Calculated properties

holmium arsenide (HoAs) (space group Fm3̄m) / PBEsol, quasi-harmonic to first order, at constant pressure / heat capacity at constant pressure at 300 K by PBEsol: 48.8 J/(mol K)
ThZr₂B₆ (space group P6/mmm) / r2SCAN, harmonic / ratio of the lowest phonon gap's upper edge to its lower (1 if there is no gap) by r2SCAN: 1.33 / zero-point energy by r2SCAN: 83.5 meV per atom / vibrational entropy at 298 K by r2SCAN: 126.9 J/(mol K)
Sc₄NiPd₃Sb₄ (space group P4̄3m) / DFT (PBEsol) / mean linear thermal expansion coefficient at 300 K: 9.643 10⁻⁶/K / mean Grüneisen parameter at 300 K: 1.677 / heat capacity at constant pressure at 300 K: 286.4 J/(mol K) / entropy at 298.15 K: 393.1 J/(mol K)
MoP (space group P-6m2) / PBEsol, quasi-harmonic to first order, at constant pressure / heat capacity at constant pressure at 300 K by PBEsol: 42.8 J/(mol K)
WC-type tantalum mononitride (TaN) / PBEsol, harmonic, at constant volume / harmonic heat capacity at 298 K by PBEsol: 37.0 J/(mol K); vs measured: TaN (hexagonal): heat capacity 40.6 J/(mol K) (298 K)
La₂BiSb (space group P4/mmm) / DFT (PBEsol) / mean linear thermal expansion coefficient at 300 K: 10.56 10⁻⁶/K / mean Grüneisen parameter at 300 K: 1.484 / heat capacity at constant pressure at 300 K: 99.16 J/(mol K) / entropy at 298.15 K: 180.76 J/(mol K)
ordered Hg₀.₅Zn₀.₅Te (space group I4̄2d) / PBEsol, quasi-harmonic to first order, at constant pressure, with the electrons' part, if any / heat capacity at constant pressure at 300 K by PBEsol: 48.8 J/(mol K)
Ni4AlB4 (space group Immm) / PBEsol, quasi-harmonic to first order, at constant pressure, with the electrons' part, if any / heat capacity at constant pressure at 300 K by PBEsol: 177.3 J/(mol K)
YScAlN₃ (space group P3m1) / PET-OMAD-S (machine-learned potential) / entropy at 298.15 K: 100.68 J/(mol K)
diamond-cubic germanium (Ge) / PET-OMAD-S (machine-learned potential) / mean linear thermal expansion coefficient at 300 K: 5.424 10⁻⁶/K / mean Grüneisen parameter at 300 K: 0.610 / heat capacity at constant pressure at 300 K: 23.24 J/(mol K) / entropy at 298.15 K: 32.95 J/(mol K); vs measured: linear thermal expansion coefficient 6.1 10⁻⁶/K (cubic), Grüneisen parameter 0.72 (at normal volume (V/V0 = 1)), heat capacity 22.2 J/(mol K) (diamond cubic, 293 K), standard entropy 31.09 J/(mol K) (298.15 K, evaluated compilation)
zircon-type LuPO4 (space group I41/amd) / PET-OMAD-S (machine-learned potential) / lowest optical phonon at the zone centre (negative if imaginary): 95.55 cm⁻¹ / mean linear thermal expansion coefficient at 300 K: -1.224 10⁻⁶/K / thermal expansion coefficient across the c axis at 300 K: -0.440 10⁻⁶/K / thermal expansion coefficient along the c axis at 300 K: -2.792 10⁻⁶/K / mean Grüneisen parameter at 300 K: -0.162 / heat capacity at constant pressure at 300 K: 103.98 J/(mol K); vs measured: linear thermal expansion coefficient 6.2 10⁻⁶/K (zircon, 293 to 1273 K, dilatometer), linear thermal expansion coefficient 6 10⁻⁶/K (in the basal plane, 298 to 1273 K, high-temperature powder XRD), linear thermal expansion coefficient 7.25 10⁻⁶/K (zircon, along c, 298 to 1273 K, high-temperature XRD), heat capacity 99.72 J/(mol K) (298.15 K, fit to adiabatic and drop calorimetry)
α-germanium monotelluride (GeTe), at 1.5 GPa / PET-OMAD-S (machine-learned potential) / lowest optical phonon at the zone centre (negative if imaginary): 62.51 cm⁻¹ / mean linear thermal expansion coefficient at 300 K: 8.525 10⁻⁶/K / thermal expansion coefficient across the c axis at 300 K: 21.23 10⁻⁶/K / thermal expansion coefficient along the c axis at 300 K: -16.88 10⁻⁶/K / mean Grüneisen parameter at 300 K: 0.721 / heat capacity at constant pressure at 300 K: 48.98 J/(mol K); vs measured: GeTe (R3m) at ambient pressure: linear thermal expansion coefficient 23 10⁻⁶/K (298 K), heat capacity 51.88 J/(mol K) (298 K)
PbTaO₄ (space group C2/c) / PET-MAD, harmonic, at constant volume, on a structure that the potential relaxed and DFT didn't / harmonic heat capacity at 298 K by a learned potential: 118.2 J/(mol K)
w-boron nitride (BN) / DFT (PBEsol) / lowest optical phonon at the zone centre (negative if imaginary): 468.1 cm⁻¹ / mean linear thermal expansion coefficient at 300 K: 1.642 10⁻⁶/K / thermal expansion coefficient across the c axis at 300 K: 1.627 10⁻⁶/K / thermal expansion coefficient along the c axis at 300 K: 1.673 10⁻⁶/K / mean Grüneisen parameter at 300 K: 0.828 / heat capacity at constant pressure at 300 K: 16.348 J/(mol K); vs measured: linear thermal expansion coefficient 2.7 10⁻⁶/K (wurtzite, 296 K), linear thermal expansion coefficient 2.3 10⁻⁶/K (wurtzite, in the basal plane, 300 K), linear thermal expansion coefficient 2.6 10⁻⁶/K (wurtzite, along c, 300 K), heat capacity 16.45 J/(mol K) (w-BN, wurtzite, 298.15 K, adiabatic calorimetry)
ordered Mg₀.₅Zn₀.₅Ag (space group Fm3̄m) / PET-OMAD-S (machine-learned potential) / lowest optical phonon at the zone centre (negative if imaginary): 98.29 cm⁻¹ / mean linear thermal expansion coefficient at 300 K: 23.30 10⁻⁶/K / mean Grüneisen parameter at 300 K: 2.452 / heat capacity at constant pressure at 300 K: 50.18 J/(mol K) / entropy at 298.15 K: 80.40 J/(mol K)
layered perovskite Rb₂MgF₄ / PBEsol, harmonic, at constant volume / harmonic heat capacity at 298 K by PBEsol: 157.5 J/(mol K)